{"formula": "CrSi", "sg": "P2₁3", "xc": "PET-OMAD-S (machine-learned potential)", "average volume per atom [Å³ per atom]": 12, "observed": "volume 12.33 Å³/atom (diffraction)"}
{"formula": "MgCaGe", "sg": "P4/nmm", "xc": "HSEsol", "average volume per atom [Å³ per atom]": 23}
{"formula": "InRhLa₄Ge₄", "sg": "C2/m", "xc": "r²SCAN", "average volume per atom [Å³ per atom]": 25}
{"formula": "ScNbSn", "sg": "P4/nmm", "xc": "HSE06", "average volume per atom [Å³ per atom]": 21}
{"formula": "SnLa₆Se₃S₂", "sg": "C2/m", "xc": "r2SCAN+rVV10", "average volume per atom [Å³ per atom]": 28}
{"formula": "ZrCaN₂", "sg": "I4₁/amd", "xc": "r²SCAN", "average volume per atom [Å³ per atom]": 13}
{"formula": "Au₃Mn", "sg": "P4/mmm", "xc": "r²SCAN", "average volume per atom [Å³ per atom]": 17}
{"formula": "PbNa₂Ge₂Te₄", "sg": "C2/m", "xc": "PBEsol", "average volume per atom [Å³ per atom]": 29}
{"formula": "Ni₂Co₅Si₂Ge₂", "sg": "P3m1", "xc": "PBEsol", "average volume per atom [Å³ per atom]": 11}
{"formula": "BaB₄O₇", "sg": "Pnma", "xc": "r²SCAN", "average volume per atom [Å³ per atom]": 9}
{"formula": "AuBi2Te", "sg": "R-3m", "xc": "r2SCAN+rVV10", "average volume per atom [Å³ per atom]": 29}
{"formula": "MgBaPO₄F", "sg": "C2/c", "xc": "WC", "average volume per atom [Å³ per atom]": 13}
{"formula": "Mo₃WNb", "sg": "C2/m", "xc": "r²SCAN", "average volume per atom [Å³ per atom]": 16}
{"formula": "MnMg₄O₅", "sg": "I4/m", "xc": "r2SCAN+U", "average volume per atom [Å³ per atom]": 10}
{"formula": "RhFeCuO₄", "sg": "C222₁", "xc": "r2SCAN+U", "average volume per atom [Å³ per atom]": 11}
{"formula": "Be₂GeSiAs₄", "sg": "I-4", "xc": "r²SCAN", "average volume per atom [Å³ per atom]": 19}